Simulation summary

DFT (r2SCAN) predicts that NiRhPtAl in #119 has an average partial charge on nickel by Bader partitioning of 0.26 e, an average partial charge on rhodium by Bader partitioning of -0.86 e, an average partial charge on platinum by Bader partitioning of -1.50 e and an average partial charge on aluminum by Bader partitioning of 2.10 e. DFT (r2SCAN) gives a (10-14) slab of SrIn2SnO6 in #146 a surface energy σ of 1.30 J/m^2. hybrid DFT (HSE06) predicts that RuCu in #51 has a calculated energy gap of 0.00 eV. DFT (r2SCAN) gives Ba3SbO6 in #14 a C11 of 133 GPa, a C12 of 89.5 GPa, a C13 of 67.2 GPa, a C22 of 127 GPa, a C23 of 55.9 GPa and a C33 of 145 GPa. r2SCAN and r2SCAN+rVV10 predicts that CsYZnTe3 in #63 has a clamped-ion dielectric permittivity ε(∞) of 6.07, an ionic contribution to the dielectric constant of 5.13, an optical index n of 2.46, a linear birefringence of 0.408, a reflectance R (hν < Eg) of 0.178 and an electronic polarizability αe of 32.0 Å³ per formula unit. DFT (r2SCAN) predicts that amorphous Ge27Te46Se27 (remark: a learned potential made the glass) has a static dielectric constant ε0 of 15.827. r2SCAN shifted to the HSE06 gap predicts that Cs2Cu3ZrF12 in #166 has a n⊥c (λ = 589 nm) of 1.51 and a RI at 589 nm (along c) of 1.44. HSE06+D3 predicts that ScCu2 in I4/mmm has an E_form of -0.26 eV per atom. DFT (r2SCAN) predicts that ScW3N6 in #193 has a density ρ of 9.47 g/cc, a cohesive energy of the solid of 6.36 eV per atom and a D(EF) of 0.46 per eV per atom. r2SCAN+rVV10 predicts that C34H24Cl2O6 in #2 has a conduction-band density-of-states effective mass of 8.7 m_0, a CB effective density of states at room temperature of 6.4e+20 cm^-3, a splitting between the lowest and second-lowest conduction bands of 0.01 eV, a mh* of 4.5 m_0, an effective hole mass for density of states calculations of 4.6 m_0 and a NV (300 K) of 2.5e+20 cm^-3. r2SCAN+rVV10 predicts that Rb2TiSeS2 in #2 has an energy above hull (E_hull) of 41 meV/atom, a cohesive energy of the solid of 4.12 eV per atom and a density ρ of 3.12 g/cc. r2SCAN+rVV10 gives hexagonal NbSe2(0001) deposited on half-Heusler DyNiSb(110) a shortest interatomic distance across the interface of 2.39 Å and an interface dipole Δ of 2.12 eV. r2SCAN+rVV10 and r2SCAN predicts that germanium disulphide in #137 has a mean polar LO phonon energy of 36 meV. DFT (r2SCAN) predicts that the (100) surface of Ag2MgGeO4 in I-4 (ending in O over O and Ag2MgGe) has an E − E_VBM of occupied surface states of 0.41 eV and a directionally averaged tensile surface stress of 0.4 N/m. Experimentally, CaV2O4 (antiferromagnetic low-temperature phase, P21/c) has an ordered moment of 1.06 μB (for V, neutron powder diffraction). hybrid DFT (HSE06) predicts that CaV2O4 in #160 has a max. abs. magnetic moment per V atom (within atomic spheres) of 1.53 Bohr magnetons. DFT (r2SCAN) predicts that LaNi6Zn6 in Immm has a C44 of 24.8 GPa, a C55 of 50.1 GPa and a C66 of 35.3 GPa.